1. Sc₆CSe₂ in P2₁/c, No. 14: r²SCAN net magnetization 0.07 Bohr magnetons per atom
2. C₉H₁₂Cu₂N₈O₃ in P1̄, No. 2: r2SCAN+rVV10 formation energy relative to the convex hull 250 meV per atom, cohesive energy 4.65 eV/atom, density 2.04 g/cc
3. potassium lithium tungsten fluoride (KLiWF₆) in C2/c, No. 15: r2SCAN+U V/N 15.6 A^3/atom
4. francium iron fluoride (FrFeF₆) in R3̄m, No. 166: LDA V/N 15.7 A^3/atom
5. Sr₂SeCl₂ in P3̄m1, No. 164: r²SCAN net magnetization 0.00 Bohr magnetons per atom
6. HoCu4In in F-43m: r²SCAN electric field gradient (EFG) Vzz at holmium nuclei 0.00 ×10²¹ V/m², electric field gradient (EFG) Vzz at copper nuclei -5.60 ×10²¹ V/m², Cu quadrupolar asymmetry parameter ηQ 0.00, magnitude of the Cu quadrupole coupling constant 29.8 MHz, highest Cu NQR frequency 14.9 MHz, electric field gradient (EFG) Vzz at indium nuclei 0.00 ×10²¹ V/m²
7. Sc-Zr-Zn compound Sc₅ZrZn₄ in P4/mmm, No. 123: r²SCAN phonon energy ħω below which 50% of the resistivity ρ(77 K) arises 12 meV
8. TaPt3 in P21/m: B3LYP a-axis lattice constant 4.961 Å, b-axis lattice constant 5.632 Å, c-axis length 9.444 Å, β angle 100.76 degrees
9. CeGeI₆ in C2/m, No. 12: r2SCAN+rVV10 V/N 40.7 A^3/atom
10. SiO₂(amorphous)/HfO₂(largely crystalline) with a layer of 50% Al–50% Y mixed oxide: r²SCAN (remark: a learned potential made the glass) Vt shift -0.181 V, additional thickness 2.247 Å, formation energy per cation from the crystalline oxide 0.143 eV
11. C₆H₂B₂Cl₂O₄ in P1̄, No. 2: rVV10 V/N 12.6 A^3/atom [measured: volume = 13.04 Å³/atom (100 K, diffraction)]
12. HfO₂(110) (polar orthorhombic hafnia type) covered by Pd(111): r2SCAN+rVV10 interfacial separation 2.08 Å
13. Ru-Sn compound RuSn₂ in I4/mcm, No. 140, (101) surface plane, terminated by Sn over Ru: r²SCAN out-of-plane displacement of outer tin atoms (positive away from the slab centre) -0.06 Å
14. monoclinic TaBiBa₂O₆: GLLB-SC me* 0.59 m0
15. potassium neptunium hafnium sulfide (K₃Np₂HfS₆) in C2/m, No. 12: r2SCAN+rVV10 average Bader charge of K 0.79 e, average Bader charge of Np 1.80 e, average Bader charge of Hf 2.14 e, average Bader charge of S -1.35 e
16. cobalt iridium antimonide (CoIrSb₆) in Pccm, No. 49: r²SCAN calculated Eg 0.20 eV
17. SrMg2In9 in P4/mmm, neutral In-on-Mg antisite, 24-atom cell: LDA N(E) within ~0.4 eV of EF 0.458 states/eV per atom
18. BaN₂ (barium diazenide) in C2/c, No. 15: r²SCAN rigidity modulus 29.3 GPa, Young's modulus E 75.0 GPa, Poisson's ratio 0.28, density 4.93 g/cc, modulus of hydrostatic compression 56.0 GPa, universal elastic anisotropy index 2.4
19. Ni6RhZn2 in C2/m: r2SCAN + SOC magnetization due to electron spin 0.41 T
20. FeAs₂O in Pmc2₁, No. 26: HSE06 optical dielectric constant 7.78, optical refractive index 2.79, birefringence magnitude 0.570, reflectance in the transparent region below the gap 0.223, αe 12.6 Å³ per formula unit
21. BiMn2Se4 in Cmcm: r²SCAN worst-axis ρ0λ 56.0 ×10⁻¹⁶ Ω m², spin polarisation of the current 100 %
22. Mn3Pd5 in Cmmm, (110) surface: r²SCAN E_vac − EF 4.18 eV
23. EuZrS3 in Pnma, at 300 K: r²SCAN phonon frequency below which 50% of the heat is carried 47 cm⁻¹, phonon frequency below which 90% of the heat is carried 158 cm⁻¹
24. lead manganese chromium oxide (Pb₂Mn₂CrO₉) in P1̄, No. 2: r2SCAN+U average Bader charge of Pb 1.55 e, average Bader charge of Mn 1.99 e, average Bader charge of Cr 2.17 e, average Bader charge of O -1.03 e